In the lab, CuInS2 (I-42d) shows a volume of 21.22 Å³/atom (diffraction). When CuAu-ordered CuInS2 (P-4m2) is calculated with DFT-LDA, the volume per atom is 20.1 A^3/atom.
When Ba2Ca2Sb2S (I4/mmm) is calculated with r²SCAN+rVV10, the electron density-of-states effective mass is 0.34 m0, the effective conduction band density of states (300 K) is 5e+18 per cm³, the energy separation to the next conduction band is 0.73 eV, the hole effective mass is 0.53 m0, the DOS effective mass m*_DOS (holes) is 2.0 m0 and the Nv at room temperature is 6.8e+19 per cm³.
We ran r²SCAN+rVV10 on ZrI4 (C2/c) and found that its elastic constant C44 is 10.2 GPa, its elastic constant C55 is 10.8 GPa, its elastic constant C66 is 8.1 GPa, its elastic constant C15 is -1.6 GPa, its elastic constant C25 is 0.2 GPa and its elastic constant C35 is -2.4 GPa.
When Ag3Ge (Pm-3m) is calculated with WC, the volume per atom is 16.9 A^3/atom.